DFT results

PBEsol+DMFT gives Pt4NiAu [P4/mmm, #123] a γ_el of 28.842 mJ/(mol K²). DFT (r2SCAN) predicts that Pd2AgAu8 [C2/m, #12] has a convex hull distance ΔE_hull of 4 meV/atom, a cohesive energy of 3.58 eV/atom, a density of states at the Fermi level of 0.29 per eV per atom, a bare Sommerfeld coefficient of 7.6 mJ/(mol K²), a crystallographic density D_x of 16.86 g/cc and a formation energy per atom including spin-orbit coupling of -0.085 eV/atom. DFT (r2SCAN) gives CrFe2Ni2 [P-1, #2] a convex hull distance ΔE_hull of 140 meV/atom, a cohesive energy of 4.37 eV/atom, a density of states at the Fermi level of 0.86 per eV per atom, a bare Sommerfeld coefficient of 10.10 mJ/(mol K²) and a crystallographic density D_x of 8.03 g/cc. DFT (PBEsol) predicts that InScO3 [P63/mmc, #194] has an entropy at 298.15 K of 98.90 J/(mol K). DFT (r2SCAN) gives thenardite (Na2SO4) [Fddd] a C_V,m at 50 K of 25.9 J/(mol K), a C_V,m at 100 K of 64.4 J/(mol K), a C_V,m at 200 K of 101.5 J/(mol K), a C_V,m at 298 K of 122.5 J/(mol K), a C_V,m at 600 K of 153.3 J/(mol K) and a C_V,m at 1000 K of 165.9 J/(mol K). Experimentally, it has a heat capacity of 30.5 cal/(mol K) (298 K). DFT (r2SCAN) predicts that Mg2Ag2Au3 [C2/m, #12] has a convex hull distance ΔE_hull of 53 meV/atom, a cohesive energy of 3.10 eV/atom, a density of states at the Fermi level of 0.25 per eV per atom, a bare Sommerfeld coefficient of 4.13 mJ/(mol K²), a crystallographic density D_x of 11.61 g/cc and a formation energy per atom including spin-orbit coupling of -0.335 eV/atom. PBEsol+DMFT predicts that dimanganese phosphide (Mn2P) [I4/mcm, #140] has a γ_el of 15.222 mJ/(mol K²). As measured, Mn2P (P-62m) has a Sommerfeld coefficient of 23.7 mJ/(mol K²) (by adiabatic calorimetry). PET-OMat, harmonic, at constant volume, on a structure that the potential relaxed and DFT didn't gives CuAuO(SeO3) [P-1] a harmonic vibrational heat capacity at T = 298 K using a machine-learning force field (MLFF) of 140.7 J/(mol K). r2SCAN+rVV10 predicts that K2BaHgBi2 [Pmc21] has a convex hull distance ΔE_hull of 0.0 meV/atom, a cohesive energy of 2.33 eV/atom, a density of states at the Fermi level of 0.014 per eV per atom, a bare Sommerfeld coefficient of 0.18 mJ/(mol K²), a crystallographic density D_x of 6.26 g/cc and a formation energy per atom including spin-orbit coupling of -0.688 eV/atom. PET-MAD, harmonic, on a structure that the potential relaxed and DFT didn't predicts that NiGe4 [P-3m1, #164] has an upper-to-lower edge frequency ratio of the lowest phonon band gap (machine-learning potential, 1 if no gap) of 1, a zero-point energy from a machine-learned potential of 31.9 meV/atom and a S_vib (298 K, MLIP) of 165.0 J/(mol K). DFT (r2SCAN) gives Ca4Rh7P6 [Im-3m, #229] a convex hull distance ΔE_hull of 104 meV/atom, a cohesive energy of 4.93 eV/atom, a density of states at the Fermi level of 0.42 per eV per atom, a bare Sommerfeld coefficient of 16.8 mJ/(mol K²) and a crystallographic density D_x of 6.57 g/cc. DFT (r2SCAN) gives dititanium trisulfide (Ti2S3) [R-3c, #167] a convex hull distance ΔE_hull of 64 meV/atom, a cohesive energy of 5.22 eV/atom, a density of states at the Fermi level of 0.61 per eV per atom, a bare Sommerfeld coefficient of 7.15 mJ/(mol K²) and a crystallographic density D_x of 3.57 g/cc. Measurements on Ti2S3 (hexagonal) find a density of 3.56 g/cm³. DFT (r2SCAN) predicts that Ru5CuSi4 [P4/mmm, #123] has a convex hull distance ΔE_hull of 43 meV/atom, a cohesive energy of 5.89 eV/atom, a density of states at the Fermi level of 0.58 per eV per atom, a bare Sommerfeld coefficient of 13.7 mJ/(mol K²) and a crystallographic density D_x of 9.09 g/cc. DFT (r2SCAN) predicts that lutecium (Lu) [R-3m, #166] has a convex hull distance ΔE_hull of 14 meV/atom, a cohesive energy of 4.32 eV/atom, a density of states at the Fermi level of 0.69 per eV per atom, a bare Sommerfeld coefficient of 1.63 mJ/(mol K²) and a crystallographic density D_x of 10 g/cc. In experiments on Lu (P63/mmc), the cohesive energy is 102.2 kcal/mol and the Sommerfeld coefficient is 8.3 mJ/(mol K²). In experiments on Lu (hcp, P63/mmc), the density is 9800 kg/m³. PBEsol+DMFT predicts that ZrNb2WS8 [P3m1, #156] has a γ_el of 15.47 mJ/(mol K²). r2SCAN+rVV10 predicts that Ba4Te3Se [Cmmm] has a C_V,m at 50 K of 124.0 J/(mol K), a C_V,m at 100 K of 175.2 J/(mol K), a C_V,m at 200 K of 192.8 J/(mol K), a C_V,m at 298 K of 196.8 J/(mol K), a C_V,m at 600 K of 198.4 J/(mol K) and a C_V,m at 1000 K of 199.2 J/(mol K).